Q: What does r²SCAN+rVV10 give for ZnGa2O2 (P21/m, #11)?
A: The V/N is 12.7 Å3/atom.

Task: estimate the r²SCAN result for SrPdIn2Sn (I4mm, #107).
Answer: resistivity × MFP, worst axis 16.6 ×10⁻¹⁶ Ω m²

Task: estimate the r²SCAN result for tricopper silicide (I4/mmm, #139).
Answer: density of states at the Fermi energy 0.29 per eV per atom

Task: estimate the r²SCAN+U result for CsCaUBr6 (P-31c, #163).
Answer: unsigned on-site spin magnetic moment (U, w/ SOC) 2.68 Bohr magnetons and total spin moment (SOC included) 2.90 μB per formula unit

Task: estimate the r²SCAN, against HSE06's band edges result for an As-on-O substitution in LaYO2(O2) (Cm, #8).
Answer: donor energy level below the bottom of the conduction band 3.33 eV, acceptor level above the VBM 5.07 eV and depth of the deepest CTL from the closest band edge 2.19 eV

Q: What does r²SCAN give for YRh2Si2 (I4/mmm)?
A: The nearest-neighbour Rh–Si distance is 2.38 Å and the nearest-neighbour Y–Si distance is 3.11 Å.

Q: What does r²SCAN give for La2Ni2Au (Cmmm)?
A: The unit-cell parameter a is 3.969 Å, the b is 13.95 Å, the c lattice constant is 3.864 Å, the crystal density is 9.194 g/cm^3, the mean nearest-neighbor separation is 2.705 Å and the mean bond length at the La site for 10-fold coordination is 3.111 Å.

Task: estimate the HSE result for PuAl3 (Pm-3m) (+3% biaxial strain in the (001) plane).
Answer: total magnetic moment per atom 0.00 μB per atom

Q: What does r²SCAN give for KPb2IO6 (P21/c, #14)?
A: The nearest-neighbour I–O distance is 1.88 Å, the nearest-neighbour Pb–O distance is 2.39 Å and the nearest-neighbour K–O distance is 2.65 Å.

Task: estimate the r²SCAN result for SrAu2Si2 (I4/mmm).
Answer: N_4d(EF) of Sr in states/(eV·Sr atom) 0.29, N_5d(EF) of Au in states/(eV·Au atom) 0.10 and N_3p(EF) of Si in states/(eV·Si atom) 0.34

Task: estimate the r²SCAN result for Y3Co6Ga2 (Im-3m, #229).
Answer: average Bader charge of Y 1.45 e, average Bader charge of Co -0.50 e and average Bader charge of Ga -0.54 e

Task: estimate the r²SCAN result for silver(II) fluoride (Cmce, #64).
Answer: pressure derivative of the band gap -12.8 meV/GPa, calculated derivative of the band gap with respect to ln V 0.63 eV, calculated rate of change of the minimum vertical gap with the natural logarithm of volume -0.11 eV, logarithmic volume derivative of the magnetic moment -0.32 and K 49.5 GPa

Q: What does GGA-PBEsol give for Ca3Ga2As4 (C2/c)?
A: The hole effective mass mh* harmonically averaged over directions is 0.182 m₀, the Hill-averaged shear modulus GH is 29.36 GPa, the Young's modulus (Voigt–Reuss–Hill average) is 74.01 GPa, the polycrystalline Poisson's ratio ν (Hill average) is 0.260 and the polycrystalline longitudinal sound velocity is 4.558 km/s.

Q: What does r²SCAN+rVV10 give for LuMg (100) [Pm-3m] grown on Ga2AsP (001) [P-4m2] [zincblende (100)]?
A: The shortest interatomic distance across the interface is 2.60 Å and the interface dipole potential step ΔV is -0.94 eV.

Q: What does r²SCAN give for YInAl2 (P4/mmm, #123)?
A: The N_4d(EF) of Y in states/(eV·Y atom) is 0.47, the N_5s(EF) of In in states/(eV·In atom) is 0.057, the N_5p(EF) of In in states/(eV·In atom) is 0.19 and the N_3p(EF) of Al in states/(eV·Al atom) is 0.21.

Q: What does r²SCAN give for Sc2RhAg (P4/mmm, #123)?
A: The nearest-neighbour Sc–Ag distance is 2.87 Å and the nearest-neighbour Sc–Rh distance is 2.87 Å.

Task: estimate the r²SCAN+rVV10 result for Tl3Tm3NpS8 (R-3m).
Answer: electron DOS effective mass 7.7 m₀, Nc at 300 K 5.3e+20 cm^-3, gap to the next-higher conduction band in the same spin channel 0.03 eV, hole effective mass mh* 0.41 m₀, hole DOS mass mdh 0.48 m₀ and hole effective density of states (Nv) at 300 K 8.4e+18 cm^-3

Q: What does r²SCAN give for a F-on-O substitution next to a N-on-O substitution in m-hafnium oxide (remark: F_O–N_O(+6) may not be converged)?
A: The (5+/6+) transition level above the valence band is -0.36 eV.

Q: What does r²SCAN+U give for V4Si4O13 (P-1) (remark: not an altermagnet)?
A: The current spin polarization along the optimal direction is 0.00 %, the largest altermagnetic splitting between spin-up and spin-down bands is 0.00 eV and the average AM spin splitting is 0.000 eV.

Task: estimate the HSE result for Zr2V2Cu3AgGa8 (Fmm2, #42).
Answer: formation energy from the elements -0.18 eV atom⁻¹

Q: What does r²SCAN give for Sr2Mn4GaSi3 (Amm2, #38)?
A: The total magnetic moment per atom is 0.96 μB per atom.

Task: estimate the r²SCAN result for Sc3Pd2Zn9 (Immm, #71).
Answer: formation energy from the elements -0.44 eV atom⁻¹

Task: estimate the r²SCAN+rVV10 result for KSnAsS5 (Pbam, #55).
Answer: occupied As 4s band centre relative to the VBM -9.96 eV, As 4p orbital occupancy per atom 2.8, S 3p orbital occupancy per atom 4.5 and occupied S 3p band centre relative to the VBM -2.29 eV

Task: estimate the HSE result for La2CuO4 (Cmce).
Answer: high-frequency relative permittivity 4.76, refractive index (RI) 2.18, double refraction 0.048, electronic zero-frequency reflectivity R(0) 0.138 and electronic polarizability 12.7 Å³ per formula unit
In the lab, La2CuO4 (Cmce) shows an electronic permittivity of 6 (optical reflectance).